First-principles data

| Crystal | Space group | System | Method | Remark | Result | lab value |
|---|---|---|---|---|---|---|
| AlPSiS | - | two-dimensional structure | HSE06 | - | computed largest eigenvalue gap in the neighborhood of the Fermi level 2.647 eV; computed HOMO-LUMO gap 2.647 eV | - |
| La₃MoO₆ | R3̄ | point defect Vac_{Mo}× (site 1 of 2), 40-atom supercell | HSE06 | not the ground state | computed largest eigenvalue gap in the neighborhood of the Fermi level 1.811 eV; computed HOMO-LUMO gap 1.811 eV; maximum local spin moment 1.782 μB | - |
| Zr₃Ni₄Sb₂As₂ | Fmm2 | point defect Liᵢ×, 33-atom supercell | TM | - | computed largest eigenvalue gap in the neighborhood of the Fermi level 0.489 eV; computed HOMO-LUMO gap 0.000 eV | - |
| monoclinic LaNbO₄ | - | - | PBEsol | - | computed largest eigenvalue gap in the neighborhood of the Fermi level 3.681 eV; computed HOMO-LUMO gap 3.681 eV | band gap 4.35 eV (monoclinic fergusonite, powder, UV-vis diffuse reflectance) |
| Ba₂ScRuO₆ | Fm3̄m | point defect Baᵢ×, 30-atom supercell | r2SCAN | not the ground state | computed largest eigenvalue gap in the neighborhood of the Fermi level 0.882 eV; computed HOMO-LUMO gap 0.026 eV | - |
| Cu₂Al₂S₃Te | C2 | point defect Se_{S} (site 1 of 2), site fraction 1/12 | r2SCAN | - | computed largest eigenvalue gap in the neighborhood of the Fermi level 1.585 eV; computed HOMO-LUMO gap 1.585 eV | - |
| HfGeO₄ | I4₁/a | - | evGW0@PBEsol | - | computed largest eigenvalue gap in the neighborhood of the Fermi level 6.572 eV; computed HOMO-LUMO gap 6.572 eV | - |
| fergusonite LuNbO₄ | C2/c | point defect Sr_{Lu}, site fraction 1/4 | MGGAC | - | computed largest eigenvalue gap in the neighborhood of the Fermi level 4.347 eV; computed HOMO-LUMO gap 0.000 eV | - |